{"formula": "Cr₄CuGeS₈", "sg": "F4̄3m", "xc": "r²SCAN", "remark": "without LO-TO splitting", "ω_max(Γ) [cm-1]": 377}
{"formula": "portlandite calcium hydroxide", "experiment": "highest zone-centre phonon 3645 cm⁻¹ (brucite type, powder, infrared spectroscopy)", "xc": "optB86b-vdW", "remark": "without LO-TO splitting", "ω_max(Γ) [cm-1]": 3630}
{"formula": "ordered AlP₀.₅As₀.₅", "sg": "P3m1", "case": "at 2 GPa", "xc": "GGA-PBEsol", "remark": "without LO-TO splitting", "ω_max(Γ) [cm-1]": 426}
{"formula": "ordered Mg₀.₂Zn₀.₈O", "sg": "I4̄", "xc": "r2SCAN+D3(BJ)-ATM", "remark": "without LO-TO splitting", "ω_max(Γ) [cm-1]": 559}
{"formula": "CdKP", "sg": "P6₃/mmc", "xc": "PET-OMat-S (machine-learned potential)", "remark": "without LO-TO splitting", "ω_max(Γ) [cm-1]": 258}
{"formula": "Ni₃Zn₂As", "sg": "R3̄m", "xc": "MACE-MPA-0 (machine-learned potential)", "remark": "without LO-TO splitting", "ω_max(Γ) [cm-1]": 366}
{"formula": "NbTi₂Te₂", "sg": "I4/mmm", "case": "on the lattice of Hf2NbTe2", "xc": "vdW-DF2", "remark": "without LO-TO splitting", "ω_max(Γ) [cm-1]": 220}
{"formula": "chalcopyrite zinc silicon phosphide", "case": "-2% uniaxial strain along [110]", "experiment": "unstrained ZnSiP2 (I-42d): highest zone-centre phonon 494 cm⁻¹ (optical phonon spectroscopy)", "xc": "r²SCAN", "remark": "without LO-TO splitting", "ω_max(Γ) [cm-1]": 495}
{"formula": "Zr₃Lu₄O₁₂", "sg": "P1", "xc": "r²SCAN", "remark": "without LO-TO splitting", "ω_max(Γ) [cm-1]": 720}
{"formula": "Hf₂MgB₆", "sg": "P6/mmm", "xc": "PET-MAD-S 1.6 (machine-learned potential)", "remark": "without LO-TO splitting", "ω_max(Γ) [cm-1]": 679}
{"formula": "Hf₂VS₂Se₄", "sg": "C2", "xc": "rVV10", "remark": "without LO-TO splitting", "ω_max(Γ) [cm-1]": 308}
{"formula": "Li₂NaAs", "sg": "Fm3̄m", "xc": "vdW-DF-cx", "remark": "without LO-TO splitting", "ω_max(Γ) [cm-1]": 328}
{"formula": "Ag₂LaO₄", "sg": "C2/c", "xc": "r²SCAN", "remark": "without LO-TO splitting", "ω_max(Γ) [cm-1]": 556}
{"formula": "dinickel silicide", "sg": "P6̄2m", "xc": "GGA-PBEsol", "remark": "without LO-TO splitting", "ω_max(Γ) [cm-1]": 405}
{"formula": "Hg₂Au₂Ba₃As₄", "sg": "P3̄m1", "xc": "GGA-PBEsol", "remark": "without LO-TO splitting", "ω_max(Γ) [cm-1]": 154}
{"formula": "Sc₂AsTe", "sg": "R3̄m", "xc": "GGA-PBEsol", "remark": "without LO-TO splitting", "ω_max(Γ) [cm-1]": 256}